Computed values

tetragonal AlBeInTe<sub>4</sub> [I-4] by DD-r2SCANH -> calculated E<sub>gap</sub> 1.66 eV
cubic MgSnTe [F-43m] by HSE -> calculated E<sub>gap</sub> 0.00 eV
tetragonal BCuS<sub>2</sub> [I-42d], +0.5% [110] uniaxial strain by HSE -> calculated E<sub>gap</sub> 2.76 eV [measured: BCuS2 (I-42d): optical gap 3.61 eV (at an unstated temperature, by diffuse reflectance, on a powder)]
orthorhombic CaN<sub>2</sub>Ti [Pmmn] by DD-r2SCANH -> calculated E<sub>gap</sub> 1.75 eV
cubic BiCa<sub>2</sub>O<sub>6</sub>Ta [Fm-3m] by PBE0@PBE -> calculated E<sub>gap</sub> 3.62 eV
wurtzite AsIn, -1% [11-20] uniaxial strain by HISS -> calculated E<sub>gap</sub> 0.84 eV [measured: AsIn (wurtzite, P63mc): band gap 0.48 eV (nanostructure, 10 K, polarized photocurrent spectroscopy)]
KCaCrO4F [C2/c] by HSE -> calculated E<sub>gap</sub> 4.46 eV
ZnAu2Al [P63/mmc], on the lattice of MgAu2Al by HSE -> calculated E<sub>gap</sub> 0.00 eV
monoclinic ordered Rb<sub>0.5</sub>Na<sub>1.5</sub>ZnSn [Pm] by HSE -> calculated E<sub>gap</sub> 0.20 eV
C16H15NO4S [P-1] by HSE -> calculated E<sub>gap</sub> 3.98 eV
orthorhombic GeLiO<sub>4</sub>Sc [Pnma] by r²SCAN -> calculated E<sub>gap</sub> 4.79 eV
rhombohedral ordered Sn<sub>0.7</sub>Si<sub>0.3</sub> [R3m] by HSE -> calculated E<sub>gap</sub> 0.00 eV
monoclinic Cd<sub>3</sub>O<sub>2</sub>S [Cc] by r²SCAN -> calculated E<sub>gap</sub> 0.42 eV
Ba2B6O9(OH)4 [P21], on the r2SCAN structure by r2SCANh -> calculated E<sub>gap</sub> 6.96 eV
cubic F<sub>6</sub>NNaRb<sub>2</sub> [Fm-3m] by CAM-B3LYP -> calculated E<sub>gap</sub> 7.20 eV
Y3CoZn2 [P4/mmm] by GGA-PBEsol -> calculated E<sub>gap</sub> 0.00 eV
tetragonal Cu<sub>4</sub>MnSc<sub>5</sub> [P4/mmm], (1 0 1) surface, 12.5 Å thick layer by r²SCAN -> calculated E<sub>gap</sub> 0.00 eV
monoclinic MnO<sub>5</sub>Pa [C2/c] by HSE -> calculated E<sub>gap</sub> 0.00 eV
NiPd5 [R32] by HSE -> calculated E<sub>gap</sub> 0.00 eV
monoclinic LuSe<sub>2</sub> [C2/m] by LMBJ -> calculated E<sub>gap</sub> 2.04 eV
cubic HfIrMoTa [F-43m] by r²SCAN -> calculated E<sub>gap</sub> 0.00 eV
monoclinic O<sub>2</sub>Te [C2], +3% isotropic strain within the (100) plane by HISS -> calculated E<sub>gap</sub> 4.90 eV [measured: unstrained O2Te (amorphous): optical gap 3.79 eV (UV optical absorption)]
tetragonal Hf<sub>4</sub>Ru<sub>5</sub>Zn [P4/mmm] by optB88-vdW -> calculated E<sub>gap</sub> 0.00 eV
trigonal AgCdCl<sub>3</sub> [P-31m], lattice parameters set to MgAgCl<sub>3</sub> values by r2SCAN+D4 -> calculated E<sub>gap</sub> 2.93 eV